First-principles data

At the DFT-HSE06 level, RbTaF6 (rubidium tantalum fluoride) (space group Fm-3m, cubic) shows a calculated min. direct gap of 8.720 eV.
At the DFT-r2SCAN level, the Ca-Mg compound CaMg5 (space group P6/mmm, hexagonal) shows an absorption cross section per unit volume of a small sphere in water from 400 to 700 nm of 13 μm²/μm³ and an absorption cross section per unit volume of a small sphere in water from 700 to 1350 nm of 3.4 μm²/μm³.
According to r2SCAN+rVV10, GeSc2Te4 (space group R-3m, rhombohedral) ((0001) in-plane biaxial strain of +0.5%) has a calculated min. direct gap of 1.158 eV.
At the DFT-HSE06 level, a palladium dopant on an yttrium site (PdY) in amorphous YO (atomic ratio Y:O = 40:60) (mean across sites) (remark: this method missed its lab check; a learned potential made the glass) shows a vertical charge transition level above the VBM, charge -1 to -2 of 4.92 eV, a vertical trap depth below the conduction band edge for q = -1 → -2 of 0.27 eV, a vertical charge transition level above the VBM, charge -2 to -1 of 1.63 eV, a vertical trap depth below the conduction band edge for q = -2 → -1 of 3.56 eV, a vertical charge transition level above the VBM, charge -3 to -2 of 1.84 eV and a vertical trap depth below the conduction band edge for q = -3 → -2 of 3.36 eV.
According to r2SCAN+rVV10, the (010) surface plane of TaTe3 (tantalum telluride) (space group Cmcm, orthorhombic) (Te-terminated, with 2 Te beneath) has a work function of 5.0 eV.
At the DFT-r2SCAN level, Cu3SiSe2S2 (space group C2) shows a C46 of 0.2 GPa.
According to r2SCAN with HSE06 band edges, a silicon-on-zinc antisite defect (SiZn) in BaZn2Si2O7 (space group Cmcm, orthorhombic) (at the allowed chemical potentials that minimize its formation energy) (remark: further charges may be stable) has a formation energy ΔE_f with the Fermi level at the center of the bandgap of 0.06 eV.
According to DFT-HSE06, Ba6AgTe2I3 (space group C2/m) has a calculated band gap of 0.0 eV.
At the DFT-r2SCAN level, a neutral vacant oxygen site (VO) in Zn2Sc2O5 (zinc scandium oxide) (space group R3m, rhombohedral) (3a position, fractional coordinates 0, 0, 0.48, oxygen-rich environment) shows a formation energy before geometry optimization of 5.22 eV and a net moment change of 0.0 μ_B.
According to DFT-r2SCAN, GdFe2B2 (gadolinium iron boride) (space group I4/mmm, tetragonal) has a density of states at the Fermi energy of 0.33 per eV per atom.
According to DFT-HSE06, Al2BP3 (space group I-4m2, tetragonal) (sheared by +6.75% between the [110] and [001] axes) has a calculated band gap of 1.4 eV.
At the r2SCAN+U and HSE06 level, LaFeIrO6 (lanthanum iron iridium oxide) (space group P312, trigonal) shows a clamped-ion dielectric permittivity ε(∞) of 6.21, an ionic permittivity of 24.0, a refractive index (RI) of 2.49, a n_max − n_min of 0.409, a reflectance R (hν < E_g) of 0.182 and an electronic polarizability of 18.2 Å³ per formula unit.
According to r2SCAN+rVV10, amorphous zinc gallium germanium oxide (Ga/(Zn+Ga+Ge) = 0.2, Ge/(Zn+Ga+Ge) = 0.15) (remark: a learned potential made the glass) has a mass density ρ_m of 5.30 g/cc.
According to DFT-HSE06, a hydrogen–vacancy defect pair (H_{i}–Va_{As}) in c-BAs (remark: v_As–H_i(0) can rearrange into a lower defect; v_As–H_i can rearrange into a lower defect) has a (+/0) CTL above the VBM of 0.39 eV and a (+/0) CTL below the CBM of 1.44 eV.
According to DFT-r2SCAN, Ca8N4S (space group F-43m, cubic) (absolute temperature 600 K) has a lattice thermal conductivity (k_L) of 1.9 W/m·K, a κ_lat without phonon-isotope scattering of 1.9 W/m·K, a lattice thermal conductivity at a crystallite size of 100 nm of 1.6 W/m·K, a thermal diffusivity due to phonons of 1.1 mm²/s, an isochoric volumetric heat capacity of 1.78 MJ/(m³ K) and an anharmonic phonon line width in % of frequency (heat-capacity-weighted average) of 7.4.
At the r2SCAN + spin-orbit coupling level, conduction electrons in SrYCuTe2Se (space group Cmcm, orthorhombic) (remark: The undoped crystal's own electrons and holes change the coefficient by 10 μV/K or more up to 10¹⁸ per cm³ at 900 K, and the second set's often at heavier doping and lower temperature too. Those values hang on the gap, and on giving electrons and holes the same relaxation time. r2SCAN usually makes a gap too narrow. HSE06 gives these bands a gap of 1.10 eV) shows a highest power factor normalised by the relaxation time at 300 K of 3.4 ×10¹⁰ W/(m K² s), a highest power factor normalised by the relaxation time at 600 K of 9.4 ×10¹⁰ W/(m K² s) and a highest power factor normalised by the relaxation time at 900 K of 17 ×10¹⁰ W/(m K² s).
According to PET-MAD-S 1.6 (machine-learned potential), ScPtZn (space group P-62m) has a frequency of the lowest Γ-point optical mode (negative values denote imaginary frequencies) of 81.11 cm^-1.
According to DFT-HSE06, a nitrogen dopant on an oxygen site (NO) in BaMgO2 (barium magnesium oxide) (space group P4/nmm, tetragonal) (2c position, (x, y, z) = (0.25, 0.25, 0.66)) has a (+/0) CTL above the VBM of 1.01 eV, a (+/0) CTL below the CBM of 3.18 eV, a (0/−) CTL above the VBM of 2.45 eV and a (0/−) CTL below the CBM of 1.73 eV.
At the r2SCAN+rVV10 level, Li2MgHgN2 (lithium magnesium mercury nitride) (space group R3m, rhombohedral) shows a calculated band gap of 0.0 eV.
At the DFT-r2SCAN level, La3Pd4Ge4 (lanthanum palladium germanide) (space group Immm, orthorhombic) shows a largest phonon frequency in the Brillouin zone of 229 cm^-1, an arithmetic mean of the phonon frequencies of 120 cm^-1, a Debye temperature θ_D from the average phonon frequency of 231 K, a width of the largest phonon bandgap of 12 cm^-1, a phonon zero-point energy E_ZP of 22.4 meV per atom and a constant-volume specific heat capacity at 298 K of 0.234 J/(g K). When it is measured, the Debye temperature is 256 K (U3Ni4Si4-type, calorimetric, thermal relaxation calorimetry).
At the CAM-B3LYP level, TiBr2I2 (space group Cmmm, orthorhombic) (sheared by +5.4% between the [001] and [100] axes) shows a calculated min. direct gap of 4.015 eV.
At the r2SCAN-L level, Fe4HfSi3 (iron hafnium silicide) (space group P4/mmm, tetragonal) shows a density of states within about 0.2 eV of the Fermi energy of 0.356 states/eV per atom.
At the DFT-r2SCAN level, zinc-blende AlAs (space group F-43m) shows an average linear TEC at T = 100 K of 0.8 ppm/°C, an average linear TEC at T = 200 K of 3.4 ppm/°C, an average linear TEC at T = 300 K of 4.5 ppm/°C, an average linear TEC at T = 400 K of 5.0 ppm/°C, an average linear TEC at T = 500 K of 5.2 ppm/°C and an average linear TEC at T = 700 K of 5.4 ppm/°C. Experimentally, it has a linear thermal expansion coefficient of 5.2 10⁻⁶/K (sphalerite, 300 to 1100 K, mean, from lattice parameter data).
According to HSE06 + spin-orbit coupling, valence-band holes in CaMgZnF6 (calcium magnesium zinc fluoride) (space group P-31c, trigonal) (remark: The holes are so heavy that they may hop rather than move in bands, which the calculation assumes) has a Seebeck coefficient S at T = 300 K and doping concentration 1e+18 cm⁻³ of 816 μV K⁻¹, a Seebeck coefficient S at T = 300 K and doping concentration 1e+19 cm⁻³ of 618 μV K⁻¹, a Seebeck coefficient S at T = 300 K and doping concentration 1e+20 cm⁻³ of 420 μV K⁻¹ and a Seebeck coefficient S at T = 300 K and doping concentration 1e+21 cm⁻³ of 226 μV K⁻¹.